monoclinic NpPuBr5 (space group No. 11) was studied in r2SCAN+rVV10, where its effective mass of holes in the b direction equals 3.1 m_0, its hole effective mass at 18° from the a axis equals 18 m_0 and its hole effective mass at 18° from the normal to the ab plane equals 20 m_0.
Within r²SCAN, monoclinic K2P2O5F2 (space group No. 15) is found to have a wavenumber ν̃ of the most intense IR line of 1271 cm-1, an integrated intensity of the strongest infrared absorption band of 1212 km/mol, a total infrared intensity of 4244 km/mol and a max. polar LO freq. of 1336 cm-1.
Within HSE06, α-BiB3O6 is found to have a high-frequency dielectric constant of 3.08. When it is measured, the electronic permittivity is 2.9 (monoclinic, single crystal, along b, 300 K, polarized IR reflectivity).
tetragonal NaReO4 (space group No. 88) (at a temperature of 300 K) was studied in r²SCAN, where its lattice thermal conductivity along the a axis equals 0.93 W/m·K, its lattice thermal conductivity κ_l in the b direction equals 0.93 W/m·K and its lattice thermal conductivity along the c axis equals 0.84 W/m·K.
Within rVV10, trigonal HfNbSe2Te2 (space group No. 156) is found to have an incompressibility of 34 GPa.
Within r²SCAN, the L21 Ru2CrGe (1 1 0) surface (Ru2CrGe-terminated, with Ru2CrGe beneath) is found to have a work function φ of 4.48 eV.
hexagonal Mg3PdIn3Ge2 (space group No. 189) was studied in r²SCAN (remark: metallic, and in good metals electrons carry most of the heat), where its B/G equals 2.70, its compressional wave velocity equals 4.09 km/s, its transverse acoustic velocity equals 2.04 km/s, its Debye sound velocity v_D equals 2.28 km/s, its Debye temperature equals 248 K and its minimum lattice contribution to the thermal conductivity equals 0.61 W/m·K.
PtCu2Au (space group P4/mmm) was studied in r²SCAN, where its calculated SOC-corrected band gap equals 0.00 eV.
orthorhombic RbNa2Sn2Cl7 (space group No. 44) was studied in r2SCAN+rVV10 shifted to the HSE06 gap, where its refractive index along the a axis at 589 nm equals 2.31, its real part of the refractive index for E ∥ b at 589 nm equals 2.10 and its refractive index at 589 nm for light polarized along c equals 2.12.
Within SG4, rhombohedral InGa2Te2 (space group No. 160) is found to have a calculated E_gap of 0.00 eV.
hexagonal Rb3AgF8 (space group No. 186) was studied in HSE06, where its calculated E_gap equals 0.00 eV.
Ag8Zn (space group I4/mmm) was studied in r²SCAN, where its spectral reflectance R(λ) at 450 nm equals 93 %, its spectral reflectance R(λ) at 550 nm equals 95 %, its spectral reflectance R(λ) at 633 nm equals 96 % and its spectral reflectance R(λ) at 650 nm equals 96 %.